When manganese tungsten oxide (MnWO4) (space group P2/c) is calculated with Boltzmann equation in r2SCAN+U, the proportion of κ_lat due to intermode phonon tunnelling at room temperature (Boltzmann transport, r²SCAN+U) is 5.00 % and the average frequency-normalised phonon broadening at room temperature from r2SCAN+U Boltzmann transport calculations is 1.90 %. We ran r2SCAN+rVV10 on cesium thallium bromide (Cs2Tl3Br5) (space group C2/m) and found that its VB1–VB2 splitting is 0.09 eV. When vanadium replacing W in tungsten molybdenum oxide (W4MoO12) (space group I4/mmm) (1 in 8) is calculated with DFT (r2SCAN) (remark: doubtful), the substitutional energy is -1.75 eV. When Na2ZrGe2O7 (space group P-1) is calculated with DFT (r2SCAN), the EFG tensor eigenvalue Vzz for Zr is -3.47 ×10²¹ V/m², the asymmetry parameter of the electric field gradient at Zr is 0.80, the magnitude of the Zr quadrupole coupling constant is 14.8 MHz and the frequency of the uppermost Zr NQR line is 4.04 MHz. When intermetallic W11Al4(0 3 2) surface (space group P-1) is calculated with DFT (r2SCAN), the WF is 4.82 eV. When electrons in lanthanum copper tin selenide (La3CuSnSe7) (space group P63) is calculated with r2SCAN + SOC, the Seebeck coefficient (1e+18 cm⁻³ doping, 600 K) is -623 μV/K, the Seebeck coefficient (1e+19 cm⁻³ doping, 600 K) is -426 μV/K, the Seebeck coefficient (1e+20 cm⁻³ doping, 600 K) is -234 μV/K and the Seebeck coefficient (1e+21 cm⁻³ doping, 600 K) is -65 μV/K. We ran DFT (r2SCAN) on intermetallic NbWMo2 (space group P4/mmm) and found that its L* (CIELAB colour) is 79, its CIELAB a* is 3, its b* is -2 and its chroma (C*ab) is 4. When a random alloy of CuIn0.75B0.25S2 (space group I-42d) is calculated with hybrid DFT (HSE06), the calculated band gap with SOC is 1.58 eV. When barium uranium oxide (Ba2UO5) (space group C2/c) is calculated with r2SCAN shifted to the HSE06 gap, the long-wavelength limit of the optical refractive index n∞ is 1.94, the optical permittivity ε_opt is 3.74, the 589 nm refractive index is 1.97, the Δn(λ → ∞) is 0.084, the birefringence at 589 nm is 0.084 and the Abbe number is 33. We ran r2SCAN+rVV10 with HSE06 band edges on Aea2 Si2CN4(100) on P3221 SiO2(10-11), fit 2 and found that its valence band offset of Si2CN4 with respect to SiO2 is 1.99 eV and its conduction band offset of Si2CN4 with respect to SiO2 is -0.105 eV. We ran r2SCAN+rVV10 on cesium yttrium cadmium sulfide (CsYCdS3) (space group Cmcm) and found that its a-axis electron effective mass is 0.34 m₀, its electron effective mass along the b axis is 1.6 m₀ and its electron effective mass along the c axis is 1.8 m₀. When GeNb3S6 (space group P63/mcm) is calculated with r2SCAN + SOC (remark: The undoped crystal's own electrons and holes change the coefficient by 10 μV/K or more up to 10²¹ per cm³ at 300 K, up to 10²¹ at 600 K and up to 10²¹ at 900 K, and the second set's often at heavier doping and lower temperature too. Those values hang on the overlap, and on giving electrons and holes the same relaxation time. r2SCAN can close a real gap. HSE06 gives these bands no gap), the thermopower of the undoped material at room temperature assuming DOS-proportional scattering is -1 μV/K, the thermopower of the undoped material at 600 K assuming DOS-proportional scattering is -5 μV/K and the thermopower of the undoped material at 900 K assuming DOS-proportional scattering is -12 μV/K. When copper indium tin oxide (CuInSnO4) (space group Imma) is calculated with DFT (r2SCAN), the formation energy is -1.45 eV atom⁻¹. When barium zirconium arsenide (BaZrAs2) (space group P63/mmc) is calculated with rSCAN, the DOS within ~0.4 eV of EF is 0.178 states/eV per atom. We ran evGW0@PBEsol on BaNb2O6 (space group C2/m) (-2.4% uniaxial strain along [001]) and found that its calculated minimum direct band gap is 5.887 eV. Measurements on unstrained BaNb2O6 (C2221) find a band gap of 3.77 eV (powder, diffuse reflectance). When intermetallic SrLa3Ni8 (space group R3m) is calculated with DFT (r2SCAN), the nearest-neighbour Ni–Ni distance is 2.56 Å, the first-neighbor distance r(La–Ni) is 3.00 Å and the first-neighbor distance r(Sr–Ni) is 3.03 Å. We ran PET-OMat-S (machine-learned potential) on Ti5WRu4 (space group P4/mmm) (on the lattice of V5WRu4) and found that its arithmetic mean of the Voigt and Reuss shear moduli is 117.3 GPa, its E_VRH is 308.7 GPa, its stiffness matrix element C11 is 460.5 GPa, its stiffness matrix element C12 is 190.5 GPa, its stiffness matrix element C13 is 182.8 GPa and its stiffness matrix element C33 is 484.5 GPa. When Dy on Sr's site in SrCuSbOSe2 (space group P21/m) is calculated with hybrid DFT (HSE06) (remark: 4f levels left out), the trap level Et − Ev (+/−) is 1.27 eV and the trap depth Ec − Et (+/−) is 0.59 eV. We ran r2SCAN+rVV10 on indium telluride (In2Te3) (space group P21/c) and found that its convex hull distance ΔE_hull is 24 meV per atom, its cohesive energy per atom is 2.96 eV atom⁻¹, its density is 5.56 g/cc and its spin-orbit-corrected formation energy per atom is -0.392 eV atom⁻¹. When In2Te3 (F-43m) is measured, the cohesive energy is 2.72 eV per atom (heats of formation) and the formation enthalpy is -191.7 kJ/mol. When In2Te3 (sphalerite, F-43m) is measured, the density is 5.8 g/cm³ (high-temperature form). We ran r2SCAN+U on SnW(PO4)2 (space group C2/m) and found that its 3p-projected electron count per P site in the occupied bands is 1.0, its occupied P 3p band centre relative to the VBM is -6.85 eV, its 2p-projected electron count per O site in the occupied bands is 5.0 and its occupied O 2p band centre relative to the VBM is -4.70 eV. When intermetallic LiHfPtAl (space group F-43m) is calculated with MACE-MPA-0 (machine-learned potential), the arithmetic mean of the Voigt and Reuss shear moduli is 82.75 GPa, the E_VRH is 212.6 GPa, the stiffness matrix element C11 is 228.2 GPa, the stiffness matrix element C12 is 132.6 GPa, the stiffness matrix element C44 is 119.5 GPa and the isotropic Poisson ratio (VRH) is 0.285. When C13H20Br2O5 (space group P1) is calculated with r2SCAN+rVV10, the electron effective mass at 10° from [01−1] is 2.8 m₀, the me* (20° from a*) is 6.2 m₀ and the electron effective mass at 3° from [111] is 32 m₀. We ran HSE06 + SOC on electrons in Li4Ba3Sn8 (space group C2/m) and found that its Seebeck coefficient (1e+18 cm⁻³ doping, 900 K) is -48 μV/K, its Seebeck coefficient (1e+19 cm⁻³ doping, 900 K) is -49 μV/K, its Seebeck coefficient (1e+20 cm⁻³ doping, 900 K) is -52 μV/K and its Seebeck coefficient (1e+21 cm⁻³ doping, 900 K) is -39 μV/K. We ran DFT (r2SCAN) on intermetallic WGa12Al6 (space group R-3) and found that its calculated band gap Eg is 0.00 eV.